We ran r2SCAN on In2Ga2AsSb3 (space group R-3m) (-2.25% uniaxial strain along [0001]) and found that its a-axis lattice constant is 4.107 Å, its lattice parameter c is 40.31 Å, its volumetric mass density is 6.847 g/cc, its mean NN distance is 2.833 Å, its minimum first-shell coordination distance d_min of In is 2.834 Å and its first-shell In bond distance (max.) is 3.087 Å. We ran r2SCAN on In3GaPSb3 (space group Pm) and found that its a-axis lattice constant is 7.691 Å, its b lattice parameter is 4.448 Å, its lattice parameter c is 7.731 Å, its volumetric mass density is 5.402 g/cc, its mean NN distance is 2.633 Å and its conventional-cell β is 109.6 °. When Sc2PdCu2 (space group I4/mmm) is calculated with PBEsol, the a-axis lattice constant is 3.287 Å, the lattice parameter c is 14.55 Å, the volumetric mass density is 6.833 g/cc and the mean NN distance is 2.669 Å. Experimentally, unstrained InSe (hexagonal, P63/mmc) has a density of 5.55 g/cm³. Experimentally, unstrained InSe (β, P63/mmc) has a = 4, c = 16.62 Å (exfoliated flakes, X-ray diffraction). When beta-InSe (-1% uniaxial strain along [1-100]) is calculated with HSE06+D3, the a-axis lattice constant is 4.000 Å, the lattice parameter c is 17.26 Å, the volumetric mass density is 5.350 g/cc, the mean NN distance is 2.632 Å, the minimum first-shell coordination distance d_min of In is 2.632 Å and the first-shell In bond distance (max.) is 2.788 Å. We ran r2SCAN on SnGe5C2 (space group R3m) (-1.5% biaxial strain in the (0001) plane) and found that its a-axis lattice constant is 3.677 Å, its lattice parameter c is 37.45 Å, its volumetric mass density is 5.748 g/cc, its mean NN distance is 2.119 Å, its minimum first-shell coordination distance d_min of C is 1.546 Å and its first-shell C bond distance (max.) is 1.546 Å. Measurements on Ba3Tb2O5Cl2 (I4/mmm) find a = 4.432, c = 24.765 Å (single crystal, 200 K, single-crystal X-ray diffraction). We ran PBEsol on Ba3Tb2O5Cl2 (space group I4/mmm) and found that its a-axis lattice constant is 4.401 Å, its lattice parameter c is 24.70 Å, its volumetric mass density is 6.114 g/cc, its mean NN distance is 2.478 Å, its minimum first-shell coordination distance d_min of Tb is 2.137 Å and its first-shell Tb bond distance (max.) is 2.220 Å. We ran r2SCAN on MgRh2Al (space group P4/mmm) and found that its a-axis lattice constant is 3.014 Å and its lattice parameter c is 6.126 Å. In experiments on WSe2 (P63/mmc), a = 3.286 Å (2H). When 2H-WSe2 is calculated with LAK, the a-axis lattice constant is 3.346 Å and the lattice parameter c is 13.804 Å. We ran r2SCAN on ZrRu2Si2 (space group I4/mmm) and found that its a-axis lattice constant is 4.078 Å, its lattice parameter c is 9.330 Å, its volumetric mass density is 7.481 g/cc, its mean NN distance is 2.492 Å and its average bond length from Si to its 5 closest atoms is 2.346 Å. When In6As5Sb (space group P-1) is calculated with PBEsol, the a-axis lattice constant is 4.036 Å, the b lattice parameter is 7.006 Å and the lattice parameter c is 10.71 Å. Experimentally, K2ThCu2S4 (C2/m) has a = 14.522, b = 4.026, c = 7.566 Å (on the paper's own axes). When K2ThCu2S4 (space group C2/m) (at 1.5 GPa) is calculated with HSE06, the a-axis lattice constant is 14.44 Å, the b lattice parameter is 4.001 Å, the lattice parameter c is 7.500 Å, the volumetric mass density is 4.612 g/cc, the mean NN distance is 2.595 Å and the minimum first-shell coordination distance d_min of S is 2.363 Å. Experimentally, NiSi (Pnma) has a = 5.175, b = 3.332, c = 5.609 Å (diffraction, on the paper's own axes). We ran RPBE on MnP-type NiSi (space group Pnma) and found that its a-axis lattice constant is 5.217 Å, its b lattice parameter is 3.374 Å and its lattice parameter c is 5.672 Å. When SbP (space group C2/m) (at 2 GPa) is calculated with r2SCAN, the a-axis lattice constant is 11.48 Å, the b lattice parameter is 3.164 Å, the lattice parameter c is 6.036 Å, the volumetric mass density is 4.846 g/cc, the mean NN distance is 2.378 Å and the minimum first-shell coordination distance d_min of P is 2.193 Å. We ran r2SCAN on Pd substituting for Ni in Y2NiAl4Si2 (space group C2/m) (1 in 4) and found that its a-axis lattice constant is 5.827 Å, its b lattice parameter is 5.828 Å, its lattice parameter c is 10.05 Å, its average bond length at the dopant site (8 nearest neighbors) is 2.506 Å and its volumetric strain based on volume per atom is 1.243 %. In experiments on Li4GeS4 (Pnma), a = 14.034, b = 7.755, c = 6.15 Å (diffraction, on the paper's own axes). We ran r2SCAN+D3 on Li4GeS4 (space group Pnma) and found that its a-axis lattice constant is 13.940 Å, its b lattice parameter is 7.672 Å and its lattice parameter c is 6.099 Å. We ran r2SCAN on ZrFe3B2 (space group P6/mmm) and found that its a-axis lattice constant is 4.777 Å and its lattice parameter c is 3.245 Å.